Q: What does the learned potential PET-MAD, at its own relaxed structure and not DFT's give for rhombohedral KZn4SnSb2 (space group R-3m, no. 166)?
A: The volume after relaxation with a machine learning potential is 25.80 Å^3/atom, the MLIP formation energy (MLIP-relaxed structures) is -0.148 eV atom⁻¹ and the ΔE_MLIP vs. competing phases (all phases MLIP-relaxed) is 92 meV atom⁻¹.

Task: estimate the r2SCAN+rVV10 result for Cu3CrI4Br2 (space group P1).
Answer: formation energy per atom -0.4 eV atom⁻¹

Task: estimate the r²SCAN result for cubic ZrVF6 (space group Fm-3m, no. 225).
Answer: largest atom-resolved magnetic moment 2.22 Bohr magnetons, Js 0.00 T and FM stabilisation energy against the most favourable competing order -6 meV per magnetic atom

Q: What does HSE give for tetragonal NaAcPo2 (space group I4_1/amd, no. 141)?
A: The formation energy per atom is -1.4 eV atom⁻¹.

Task: estimate the r2SCAN+rVV10 result for rhombohedral NaCaTa2N4 (space group R-3m, no. 166).
Answer: net magnetization 0.0 Bohr magnetons per atom

Q: What does LDA (VWN) give for epsilon-TiH2 (space group I4/mmm) (at 7.5 GPa)?
A: The density of states N(E) averaged over approximately EF ± 0.2 eV is 0.324 states/eV per atom, the average band velocity magnitude at EF is 2.812 10⁵ m/s, the Drude plasma energy ħω_p averaged over directions is 3.349 eV, the ab-plane unscreened plasma frequency is 3.257 eV, the free-carrier plasma energy in the c direction is 3.524 eV and the ⟨ρλ⟩ (orientational average) is 14.90 10⁻¹⁶ Ω m².

Task: estimate the GGA-PBEsol result for MgAl2O4 spinel (space group Fd-3m).
Answer: lowest optical phonon frequency at Γ (imaginary shown as negative) 254.3 cm⁻¹, mean κ_lat (T = 300 K) 34.06 W/(m·K) and mean κ_lat of the monoisotopic crystal at T = 300 K 34.47 W/(m·K)
Measurements on MgAl2O4 (Fd-3m) find a thermal conductivity of 14.6 W/(m K) (spinel, 300 K).

Q: What does r2SCAN with independent particles and r2SCAN's gap give for monoclinic KZnSiP2 (space group C2/m, no. 12) (gap: own, wavelength: 589, thickness: 500)?
A: The ion-clamped dielectric constant within the independent-particle approximation (IPA) is 8.58.

Q: What does GGA-PBE give for an I-for-Se substitution (I_{Se}) (site 1 of 2) in hexagonal Zn3SSe2 (space group P6_3mc, no. 186) (x_I = 25%)?
A: The calculated widest band gap in the vicinity of the Fermi level is 0.592 eV and the calculated E_gap (HOMO-LUMO) is 0.000 eV.

Task: estimate the r²SCAN result for cubic Mn4C (space group Pm-3m, no. 221).
Answer: density 6.02 g cm⁻³, energy relative to competing phases -30 meV atom⁻¹, cohesion energy 4.18 eV atom⁻¹ and electronic density of states at the Fermi level N(EF) 0.42 per eV per atom

Q: What does HSE give for monoclinic potassium hexachlorostannate?
A: The calculated lowest direct bandgap is 4.13 eV.

Q: What does r2SCAN+rVV10 give for LuOCl (space group P63mc)?
A: The formation energy per atom is -3.5 eV atom⁻¹.
When LuOCl (phase not stated) is measured, the formation enthalpy is -227 kcal/mol (298 K).

Task: estimate the GGA-PBE result for tetragonal UOs2Si2 (space group I4/mmm, no. 139).
Answer: density 13.48 g cm⁻³, energy relative to competing phases 15 meV atom⁻¹, cohesion energy 6.96 eV atom⁻¹ and electronic density of states at the Fermi level N(EF) 0.86 per eV per atom

Q: What does r²SCAN give for the (11-20) surface plane of hexagonal Ag3Au2Cd (space group P-62m, no. 189)?
A: The surface energy σ is 0.9 J/m2.

Q: What does r²SCAN give for tetragonal KTlSe2 (space group I-42d, no. 122)?
A: The density is 4.89 g cm⁻³, the energy relative to competing phases is 42 meV atom⁻¹ and the cohesion energy is 2.76 eV atom⁻¹.

Q: What does r²SCAN give for orthorhombic GaVO4 (gallium vanadate) (space group Cmcm, no. 63)?
A: The net magnetization is 0.0 Bohr magnetons per atom.

Task: estimate the r²SCAN result for monoclinic Cr2AsP3 (space group P2_1, no. 4).
Answer: density 4.78 g cm⁻³, energy relative to competing phases 37 meV atom⁻¹ and cohesion energy 3.70 eV atom⁻¹

Task: estimate the r2SCAN+U result for orthorhombic NaMnCrO4 (space group Pnma, no. 62).
Answer: density 4.73 g cm⁻³

Q: What does r2SCAN+U give for monoclinic CrTi2O5 (space group Cc, no. 9)?
A: The formation energy per atom is -3.0 eV atom⁻¹.

Q: What does GGA-PBE give for tetragonal ThMnSi3 (space group I4mm, no. 107)?
A: The net magnetization is 0.0 Bohr magnetons per atom.

Q: What does r²SCAN give for cubic LiMnSb (space group F-43m, no. 216)?
A: The density is 4.53 g cm⁻³ and the cohesion energy is 2.91 eV atom⁻¹.

Q: What does rSCAN give for trigonal WSi3C4 (space group P3m1, no. 156)?
A: The formation energy per atom is 0.0 eV atom⁻¹.

Q: What does r²SCAN give for orthorhombic TiP2 (titanium diphosphide) (space group Pnma, no. 62)?
A: The formation energy per atom is -0.9 eV atom⁻¹.

Q: What does r²SCAN give for trigonal La2Mn2Co13Br2 (space group P321, no. 150)?
A: The density is 6.74 g cm⁻³, the cohesion energy is 4.38 eV atom⁻¹ and the electronic density of states at the Fermi level N(EF) is 0.71 per eV per atom.

Q: What does GGA-PBEsol give for B2 MgAu (space group Pm-3m, no. 221) (uniaxial strain ε = -0.8% along [001]) (remark: without LO-TO splitting)?
A: The highest-frequency Γ mode without LO–TO splitting is 205 cm⁻¹.

Q: What does r²SCAN give for Heusler LuCu2In?
A: The electron–phonon coupling constant times mean square phonon energy in r2SCAN is 56 meV² and the α²F-weighted log-average phonon energy from r2SCAN is 11.0 meV.

Task: estimate the an independent-particle absorption spectrum (r2SCAN+rVV10, shifted to HSE06's gap) result for Pb2O(CO3) (space group P212121) (gap: HSE06, wavelength: 589, thickness: 500).
Answer: calculated blueshift of the optical absorption onset from the electronic band gap 0.13 eV, index of refraction n for 589 nm light 2.16 and double refraction for 589 nm light 0.153

Task: estimate the GGA-PBEsol result for rhombohedral Ni3In2Se2 (space group R-3m, no. 166).
Answer: ω_log 13.0 meV and λ × mean-squared phonon energy 93 meV²

Q: What does GGA-PBEsol give for zincblende cadmium selenide (space group F-43m, no. 216)?
A: The CBM effective mass is 0.05 m_0.
As measured, CdSe (F-43m) has an electron mass of 0.119 m_e (film, doped, 10.5 nm, 4.2 K, cyclotron resonance).

Task: estimate the r²SCAN result for NaNb3O4 (space group P-4m2) (remark: the magnetic order is undecided).
Answer: net magnetization 0.0 Bohr magnetons per atom

Task: estimate the GGA-PBEsol result for trigonal GaAlN2 (space group P3m1, no. 156).
Answer: formation energy per atom -1.1 eV atom⁻¹

Q: What does HSE give for tetragonal HoAgF4 (space group I4_1/amd, no. 141) (remark: 4f levels left out)?
A: The calculated lowest direct bandgap is 4.65 eV.